DFT results

Task: estimate the DFT (r2SCAN) result for EuAuP (space group P6₃/mmc, hexagonal).
Answer: theoretical electronic band gap E_g with SOC included 0.00 eV

Task: estimate the hybrid DFT (HSE06) result for CaHfBi₂ (space group R3̄m, rhombohedral).
Answer: theoretical electronic band gap E_g with SOC included 0.00 eV

Q: What does HSEsol give for LiAg7Mg16Ga8Te32 (space group I-42m)?
A: The theoretical electronic band gap E_g with SOC included is 1.95 eV, the ρ_calc is 4.79 g/cc and the energy relative to the most stable decomposition products is 12 meV/atom.

Task: estimate the hybrid DFT (HSE06) result for a random solid solution of Sc₀.₅Ga₀.₅TaO₄ (space group P2/c, monoclinic).
Answer: theoretical electronic band gap E_g with SOC included 5.29 eV, theoretical minimum vertical gap between the valence and conduction bands 5.55 eV and theoretical band gap bowing parameter 1.08 eV

Task: estimate the hybrid DFT (HSE06) result for ScPdSb (space group P63mc).
Answer: theoretical electronic band gap E_g with SOC included 0.00 eV
As measured, ScPdSb (F-43m) has a band gap of 0.23 eV.

Task: estimate the DFT (r2SCAN) result for V12AuSi3 (space group Pmmm).
Answer: theoretical electronic band gap E_g with SOC included 0.00 eV

Task: estimate the DFT (r2SCAN) result for Li4Yb(BO3)2 (space group Pnnm).
Answer: theoretical electronic band gap E_g with SOC included 0.00 eV

Q: What does DFT (r2SCAN) give for YPaPu2N4 (space group P2/m)?
A: The theoretical electronic band gap E_g with SOC included is 0.00 eV.

Task: estimate the DFT (r2SCAN) result for Ir₂CuSn (space group Fm3̄m, cubic).
Answer: theoretical electronic band gap E_g with SOC included 0.00 eV

Task: estimate the hybrid DFT (HSE06) result for a random solid solution of Zn₀.₁Mg₀.₉SiAs₂ (space group I4̄2d, tetragonal).
Answer: theoretical electronic band gap E_g with SOC included 1.78 eV and theoretical band gap bowing parameter -0.09 eV

Task: estimate the DFT (r2SCAN) result for Hf₂TiNi₂ (space group P4/mbm, tetragonal).
Answer: theoretical electronic band gap E_g with SOC included 0.00 eV

Q: What does hybrid DFT (HSE06) give for Au₂SnP₂ (space group Cmcm, orthorhombic)?
A: The theoretical electronic band gap E_g with SOC included is 0.00 eV.

Q: What does DFT (r2SCAN) give for AmZn₃As₃ (space group P6₃/mmc, hexagonal)?
A: The theoretical electronic band gap E_g with SOC included is 0.00 eV.

Q: What does r²SCAN+rVV10 give for K₂Pu₂I₂Cl₅ (space group I4/mmm, tetragonal)?
A: The theoretical electronic band gap E_g with SOC included is 0.00 eV.

Q: What does DFT (r2SCAN) give for Hf₃CuZn₈ (space group R3m, rhombohedral)?
A: The theoretical electronic band gap E_g with SOC included is 0.00 eV.

Task: estimate the hybrid DFT (HSE06) result for BaLaTe₄ (space group C2/m, monoclinic).
Answer: theoretical electronic band gap E_g with SOC included 0.00 eV